Measured properties

As measured, NaClO4 (Cmcm, Z = 4, diffraction) is found to have a unit cell volume of 323.9 Å³.
As measured, Cs3GeTe3 (C2/c, Z = 8, diffraction) is found to have a unit cell volume of 2433 Å³.
As measured, Cu5As2 (Ibam, 28 atoms per cell, diffraction) is found to have a unit cell volume of 380 Å³.
As measured, KNpCuS3 (Cmcm, Z = 4, 296 K, diffraction) is found to have a unit cell volume of 562 Å³.
Co2MnSi (Fm-3m, 16 atoms per cell, polycrystal, X-ray diffraction) was studied experimentally, and its unit cell volume equals 180.4 Å³.
C5H5N2 (P-1, 48 atoms per cell, 203 K, diffraction) was studied experimentally, and its unit cell volume equals 444.3 Å³.
Cs2SnP2Se6 (P21/c, Z = 4, 293 K, diffraction) was studied experimentally, and its unit cell volume equals 1450 Å³.
As measured, PuF3 (P63/mmc, Z = 2) is found to have a unit cell volume of 105.4 Å³.
As measured, KO2 (I4/mmm, Z = 2, diffraction) is found to have a unit cell volume of 109 Å³.
As measured, Ni3B2O6 (Pnnm, 22 atoms per cell, diffraction) is found to have a unit cell volume of 199.6 Å³.
BaMnPF (P4/nmm, 8 atoms per cell, 293 K, diffraction) was studied experimentally, and its unit cell volume equals 166 Å³.
NaTiO2 (R-3m, hexagonal axes, 12 atoms per cell, powder XRD) was studied experimentally, and its unit cell volume equals 129.9 Å³.
SrPtSn (Pnma, Z = 4, powder X-ray diffraction) was studied experimentally, and its unit cell volume equals 287.6 Å³.
MgFe2O4 (P4122, Z = 4, diffraction) was studied experimentally, and its unit cell volume equals 279.5 Å³.
Mn2SnS4 (Cmmm, Z = 2, single crystal, single-crystal and powder X-ray diffraction) was studied experimentally, and its unit cell volume equals 284.5 Å³.
MnB2 (P6/mmm, Z = 1) was studied experimentally, and its unit cell volume equals 23.83 Å³.